Computed values

## C<sub>2</sub>H<sub>20</sub>CuLi<sub>2</sub>N<sub>6</sub>O<sub>22</sub>P<sub>6</sub> (P-1)
r²SCAN+rVV10 results
volume per atom: 10 Å³ per atom

## manganese monogermanide (P2<sub>1</sub>3), biaxial ε<sub>∥</sub> = -2%, (111) plane
SevenNet-0 (machine-learned potential) results
volume per atom: 13 Å³ per atom

## AuSiAs (C2)
r2SCAN meta-GGA results
volume per atom: 21 Å³ per atom

## Co3RuPtNi3 (Fmmm)
r2SCAN meta-GGA results
volume per atom: 12 Å³ per atom

## LiSr<sub>2</sub>NS (P4/mmm)
r2SCAN meta-GGA results
volume per atom: 21 Å³ per atom

## aluminum antimonide (P4<sub>2</sub>/mnm)
DFT-LDA results
volume per atom: 30 Å³ per atom
expt.: AlSb (F-43m): volume 28.86 Å³/atom (diffraction)

## intermetallic Ti<sub>2</sub>IrRh (Fm-3m)
r2SCAN meta-GGA results
volume per atom: 15 Å³ per atom

## Ruddlesden-Popper Sr<sub>4</sub>Ru<sub>3</sub>O<sub>10</sub> (I4/mmm)
r2SCAN meta-GGA results
volume per atom: 13 Å³ per atom
expt.: Sr4Ru3O10 (Cmce): volume 12.87 Å³/atom (diffraction)

## DyNiZn (P-62m)
r2SCAN meta-GGA results
volume per atom: 17 Å³ per atom

## C<sub>16</sub>H<sub>12</sub>Cl<sub>4</sub>CuN<sub>2</sub>O<sub>5</sub> (P-1)
r²SCAN+rVV10 results
volume per atom: 11 Å³ per atom

## Zr2WMo (P4mm)
r2SCAN meta-GGA results
volume per atom: 19 Å³ per atom

## calcium palladium germanide (CaPdGe<sub>2</sub>) (Cmcm)
r2SCAN meta-GGA results
volume per atom: 20 Å³ per atom

## Ba2CuNiGe6 (Amm2), at 8 GPa
r2SCAN meta-GGA results
volume per atom: 19 Å³ per atom

## Cu<sub>2</sub>HgSnS<sub>2</sub>Se<sub>2</sub> (Fmm2)
r2SCAN meta-GGA results
volume per atom: 23 Å³ per atom

## TaNbMoWSe<sub>8</sub> (Pm)
rev-vdW-DF2 results
volume per atom: 21 Å³ per atom

## Re4Al7Ge (P3212)
r2SCAN meta-GGA results
volume per atom: 14 Å³ per atom